Cr2 Ni1 O6 Sn1 [R3] by r2SCAN+rVV10 (remark: doubtful) -> electron effective mass 2.19 m_0
Al5 Bi3 O12 [Ia-3d] by r2SCAN meta-GGA -> ⟨V_Bader⟩(Bi) 16.2 Å^3, ⟨V_Bader⟩(Al) 3.5 Å^3, ⟨V_Bader⟩(O) 13.7 Å^3
ordered ZnSiAs1.5P0.5 [C2], V_As center, Wyck. 4c, x/a = 0.25, y/b = 0.76, z/c = 0.26 by r2SCAN with HSE06 band edges -> number of unpaired electrons per defect of charge +1 0.00, number of unpaired electrons per defect of charge 0 1, number of unpaired electrons per defect of charge -1 0.00, number of unpaired electrons per defect of charge -2 1
film of P4/nmm ZrSiSe(001) on P-31m PbSb2O6(10-12) by r2SCAN+rVV10 (remark: this method failed a lab check: work of separation) -> ideal work of separation 0.80 J/m2
olivine-type Ca2SiSe4 by r2SCAN+U ΔSCF, scaled to measurement -> est. first 4f-to-5d transition energy of Ce(III) in absorption 2.54 eV
Ir1 Na3 O6 Sc2 [C2/m] by r2SCAN meta-GGA -> calculated band gap Eg 2.79 eV
Au1 Mg2 Ni1 [P4/mmm] by r2SCAN meta-GGA -> magnesium electric field gradient (Vzz) 0.11 ×10²¹ V/m², magnitude of the Mg quadrupole coupling constant 0.520 MHz, frequency of the uppermost Mg NQR line 0.153 MHz, nickel electric field gradient (Vzz) -0.62 ×10²¹ V/m², EFG asymmetry parameter η at the Ni site 0.00
ordered Co5Si0.5Ge0.5 [C2/m] by r2SCAN+rVV10 -> ΔEf -0.05 eV atom⁻¹
Er2Mn2O7 pyrochlore by r2SCAN+U -> manganese electric field gradient (Vzz) 2.76 ×10²¹ V/m², EFG asymmetry parameter η at the Mn site 0.00, magnitude of the Mn quadrupole coupling constant 22.0 MHz, frequency of the uppermost Mn NQR line 6.60 MHz
Bi2 Pt1 Rh1 [Pm] by r2SCAN meta-GGA -> mean atomic volume 21.1 Å^3/atom
NaPdF4 [P21/c] by r2SCAN meta-GGA -> ΔEf -2.03 eV atom⁻¹
Ca5NpN5 [C2/m] by r2SCAN meta-GGA -> mean atomic volume 16.1 Å^3/atom
F4 Mn1 Zn1 [Pnc2] by r2SCAN+U and HSE06 (remark: signs depend on the cell's orientation) -> piezoelectric polarisation per unit strain, e15 -0.32 C m⁻², piezoelectric polarisation per unit strain, e24 -0.11 C m⁻², piezoelectric polarisation per unit strain, e31 -0.06 C m⁻², piezoelectric polarisation per unit strain, e32 -0.01 C m⁻², piezoelectric polarisation per unit strain, e33 -0.27 C m⁻²
Cl8 K1 Np2 [P-1] by r2SCAN+rVV10 -> total magnetic moment per atom 0.64 μB/atom
ordered AgIn0.5Ga0.5S2 [I-4] by r2SCAN meta-GGA -> bulk modulus B 63 GPa
Al1 Pd5 Ti4 [Pmmm] by r2SCAN meta-GGA -> Ti 3d partial density of states at the Fermi level per eV per Ti atom 1.08, Pd 4d partial density of states at the Fermi level per eV per Pd atom 0.24, Al 3p partial density of states at the Fermi level per eV per Al atom 0.38
Co1 Ni5 [P4/mmm], (1 0 1)-oriented surface, thickness t = 11.9 Å by GGA-PBEsol -> total magnetic moment per atom 0.84 μB/atom
B6 Hf1 O18 Sr7 [R-3], temp. 300 K by r2SCAN meta-GGA -> a-axis lattice thermal conductivity 1.0 W/(m K), lattice thermal conductivity κl in the b direction 1.0 W/(m K), κL,c 1.2 W/(m K)
Ca1 La2 Zn1 [P4/mmm] by PBEsol+D3(BJ) (remark: doubtful: it relaxed to a cell whose proportions differ from the given one's by over 8%) -> mean atomic volume 28.7 Å^3/atom
La4 Sn3 Y1 [I4/mcm] by r2SCAN meta-GGA -> G-modulus 19.8 GPa, E 52.6 GPa, Poisson's ratio σ 0.33, crystal density 6.51 g cm⁻³, K 49.7 GPa, elastic anisotropy index Aᵁ 0.80
NbNi2 [P63/mmc], -3% biaxial strain in the (0001) plane by GGA-PBEsol -> mean atomic volume 12.0 Å^3/atom
Cl7 Cs3 Mn1 [P4/mbm] by r2SCAN+U+rVV10 -> density of states effective mass for electrons 7.6 m_0, conduction-band effective DOS at 300 K 5.2e+20 cm^-3, E(next same-spin CB) − E(lowest CB) 0.00 eV, energy of the opposite-spin conduction band minimum above the CBM 1.69 eV, effective mass (holes) 4.0 m_0, mdh* 17 m_0
Fe2Co [P-3m1], (01-12) surface by r2SCAN meta-GGA -> γ_surf 2.67 J/m2
Cr1 Mn1 V2 [F-43m] by r2SCAN meta-GGA -> g(EF) 0.73 per eV per atom
Ba4CuAuAs2 [P4/nmm], 2 + 2 superlattice by mTASK (remark: doubtful) -> electron effective mass 0.19 m_0
Be1 Br2 [Ibam], temp. 300 K by r2SCAN+rVV10 -> frequency at 50% cumulative lattice thermal conductivity for 100 nm grains 89 1/cm, frequency at 90% cumulative lattice thermal conductivity for 100 nm grains 393 1/cm
Ag1 Am1 Ba1 Se3 [Cmcm] by r2SCAN+rVV10 -> Drude plasma frequency 1.41 eV, r.m.s. Fermi speed 1.99 ×10⁵ m/s, ρ·λ 53.9 ×10⁻¹⁶ Ω m², ωp,min 0.74 eV, maximum plasma energy ħω_p 1.86 eV, ρλ product along the best axis 31.1 ×10⁻¹⁶ Ω m²
KCaI3 [Cmcm] by a hybrid's calculation of manganese's light (HSE06 ΔSCF on r2SCAN+U's structure, scaled to measurement) -> Mn²⁺ emission energy 2.11 eV
Ba2 Cu1 Sn2 Zn1 [P-6m2] by r2SCAN meta-GGA -> mean atomic volume 31.1 Å^3/atom
Ag2Mn2Fe(PO4)3 [C2] by r2SCAN+U -> Fe local moment -3.99 Bohr magnetons
Ga6 O12 Sr4 Te1 [I-43m] by MACE-MPA-0 (machine-learned potential) -> bulk modulus B 64 GPa
K1 La1 O12 P4 [P21] by r2SCAN meta-GGA -> highest phonon frequency ω_max 1324 1/cm, highest long-wavelength LO phonon frequency ωLO 1324 1/cm, phonon band center 501 1/cm, TD derived from the average phonon frequency 961 K, largest phonon band gap 106 1/cm, zero-point energy (ZPE) 93.1 meV/atom